First-principles data

DFT (PBEsol) predicts that ordered Mg₀.₅Zn₀.₅Se (P3m1, No. 156) (+2% equibiaxial strain in (0001)) has a volume of 24.8 Å³ per atom.
r2SCAN+rVV10 predicts that Sr2Ca2InSb (P21/m) has a volume of 34.8 Å³ per atom.
r2SCAN+U predicts that NbVB₂O₆ (P1̄, No. 2) has a volume of 9.9 Å³ per atom.
In experiments on Ti (P63/mmc) at ambient pressure, the volume is 17.66 Å³/atom (diffraction). LAK predicts that omega-Ti (at p = 3 GPa) has a volume of 17.4 Å³ per atom.